Within r2SCAN+rVV10 with HSE06 band edges, interstitial P in h-BN (space group P63/mmc) (in the growth that favours it most) is found to have an E_f(q = +1, E_F = E_VBM) of 3.61 eV, an E_f(q = 0, E_F = E_VBM) of 5.50 eV, an E_f(q = -1, E_F = E_VBM) of 8.38 eV, an E_f(q = -2, E_F = E_VBM) of 13.33 eV and an E_f(q = -3, E_F = E_VBM) of 19.40 eV.

Within PBE0, C substituting for Al next to La substituting for Al (C_Al–La_Al) in sapphire (alumina) (remark: C_Al–La_Al(-3) has rearranged away from the named sites; the host may rearrange around C_Al(-3)) is found to have a binding energy E_b (positive means attraction) for (C_Al–La_Al)^3- from C_Al^3- + La_Al^0 of 0.92 eV.

Ag2Br6CaCs2 (space group C2/m) was studied in r2SCAN+rVV10, where its b-axis hole mass m_h,b equals 0.72 mₑ, its effective mass of holes at 18° to the a-axis equals 1.3 mₑ and its effective mass of holes at 18° to the ab-plane normal equals 7.5 mₑ.

As2FeNaO7 (space group C2) was studied in DFT-HSE06, where its computed E_g equals 4.2 eV.

Within DFT-r2SCAN, Ge4Ni3Sc2 (space group Cmce) is found to have a reflectance at 450 nm of 48 %, a reflectance at 550 nm of 48 %, a reflectance at 633 nm of 54 % and a reflectance at 650 nm of 55 %.

RbGdBeTe3 (space group Cmcm) was studied in r2SCAN+rVV10, where its distance to the convex hull equals 44 meV per atom, its E_coh equals 3.95 eV per atom, its ρ equals 5.28 g cm⁻³ and its formation energy E_f calculated with spin–orbit coupling (SOC) equals -1.190 eV per atom.

FeMnMoZn (space group F-43m) was studied in RPA@PBEsol (remark: doubtful: it includes the strain energy of another functional's geometry), where its enthalpy of formation equals 0.1 eV per atom.

La2O2Te (space group I4/mmm) was studied in DFT-r2SCAN, where its ρ equals 6.47 g cm⁻³, its energy above the convex hull of competing phases equals -219 meV per atom and its E_coh equals 6.46 eV per atom.

Within r2SCAN+rVV10, the (110) surface of vacancy-ordered double perovskite Rb2PdCl6 (space group Fm-3m) (ending in 2 Cl over Rb2PdCl2) is found to have a γ_surf of 0.2 J/m2.

Hg4Ra (space group I4/mmm) was studied in DFT-r2SCAN, where its electronic density of states N(E_F) with SO coupling equals 0.39 per eV per atom.

Within a dielectric-dependent hybrid + spin-orbit coupling, the YGaO3/NaTaO3 heterojunction, strained to SrTiO3 (001) (remark: this method failed a lab check: barrier for electrons) is found to have a conduction-band offset (NaTaO3 minus YGaO3) of -1.732 eV.

CuNbRh2Ti (space group Ama2) was studied in GAM, where its mean density of states in a window of roughly ±0.4 eV centred on E_F equals 0.887 states/eV per atom.

Bi(0001) on brookite-structured TiO2(110) was studied in r2SCAN+rVV10 (remark: this method failed a lab check: a work of adhesion's change between two substrates), where its work of separation W_sep equals 0.37 J/m2 and its work of adhesion (lesser of the work of separation and twice the metal surface energy) equals 0.37 J/m2.

Within r2SCAN+rVV10, C7H5MgNO5 (space group P21/c) is found to have a distance to the convex hull of 166 meV per atom, an E_coh of 5.36 eV per atom and a ρ of 1.89 g cm⁻³.

CsGdSeTe2Zn (space group Cmcm) was studied in r2SCAN+rVV10, where its energy separation to the next valence band of the same spin equals 0.00 eV.

Within DFT-r2SCAN, Ce4Cl3NS3 (space group Cmc21) is found to have an energy separation to the next valence band of the same spin of 0.00 eV and a ΔE to VB top of opposite spin of 0.05 eV.

Within DFT-r2SCAN, InNb12Pd3 (space group Pmmm) is found to have a plasma energy of 2.42 eV, an rms band velocity at the Fermi level of 1.77 ×10⁵ m/s, a ρ·λ of 17.1 ×10⁻¹⁶ Ω m², a smallest intraband plasma frequency of 2.02 eV, a Drude plasma energy (maximum over directions) of 2.77 eV and a ρλ product along the best axis of 13.7 ×10⁻¹⁶ Ω m².

Pr3Sn (space group Pm-3m) was studied in DFT-r2SCAN, where its unscreened Drude plasma frequency ħω_p equals 4.20 eV, its energy of the lowest plasmon mode equals 12.60 eV, its plasmonic figure of merit −ε′/ε″ at 633 nm equals 0.51, its solar absorptance of an opaque sample equals 37 %, its visible light transmission (VLT) through a 10 nm film equals 30 % and its average interband ε₂ between 800 and 2500 nm equals 41.

brannerite-type cobalt metavanadate was studied in r2SCAN+U, where its enthalpy of formation equals -2.1 eV per atom.

Within DFT-r2SCAN, B4CaO12Sc3 (space group R32) is found to have a plasma energy of 0.81 eV, an rms band velocity at the Fermi level of 0.89 ×10⁵ m/s, a ρ·λ of 69.9 ×10⁻¹⁶ Ω m², a smallest intraband plasma frequency of 0.55 eV, a Drude plasma energy (maximum over directions) of 0.91 eV and a ρλ product along the best axis of 56.8 ×10⁻¹⁶ Ω m².

Experimentally, AuGa2 (Fm-3m) has a = 6.08 Å (fluorite, 298 K). Within BEEF-vdW, AuGa2 (space group Fm-3m) is found to have an a of 6.325 Å.

When CsGeI3 (R3m) is measured, a = 8.358, c = 10.61 Å (293 K, diffraction). cesium germanium iodide (space group R3m) was studied in DFT-HSE06, where its ρ equals 4.312 g cm⁻³, its mean distance to the closest neighbouring atom equals 3.046 Å, its a equals 8.467 Å, its unit-cell edge length c equals 10.91 Å and its mean first-shell distance ⟨R⟩ for the I site equals 2.748 Å.

C7H9NOS (space group P21/c) was studied in r2SCAN+rVV10, where its enthalpy of formation equals -0.1 eV per atom.

Cr2MoO6Si (space group P1) was studied in r2SCAN+U shifted to the HSE06 gap, where its principal index of refraction at λ = 589 nm with vibration direction 20° from c equals 2.24, its index of refraction at 29° to the a-axis for a wavelength of 589 nm equals 2.27 and its n (λ = 589 nm, E at 61° to b) equals 2.38.

Within DFT-PBEsol, Ag2HgCl3I (space group P1) is found to have a lowest zone-centre optic mode frequency (negative when imaginary) of 23.24 1/cm, an average high-frequency dielectric constant of 4.554 and a n_avg (long-wavelength limit, mean over directions) of 2.134.

Within DFT-HSE06, C4TiV3 (space group Pmm2) is found to have an atomic volume of 12 Å3/atom.

calcium carbide (space group P42/mnm) was studied in rVV10, where its lowest zone-centre optic mode frequency (negative when imaginary) equals -82.59 1/cm.

K2Se2O7 (space group C2/c) was studied in DFT-HSE06, where its computed smallest direct gap equals 5.42 eV and its computed E_gap with SO coupling equals 5.35 eV.

Within DFT-r2SCAN, NiPt2Sn8 (space group P-1) is found to have an enthalpy of formation of -0.2 eV per atom.

Within DFT-r2SCAN, B2Co3Nb2 (space group C2/m) is found to have a maximum sphere-projected spin moment of 1.30 μ_B.

Within DFT-r2SCAN, CoS6Sc2Sr (space group C2/m) is found to have a largest site-resolved magnetic moment of 1.71 μ_B, a magnetisation μ_0M of 0.00 T and an energy by which FM order is favored over the best competing order of -61 meV per magnetic atom.

CuPd3 (space group I4/mmm) was studied in DFT-PBEsol, where its lowest zone-centre optic mode frequency (negative when imaginary) equals 129.3 1/cm.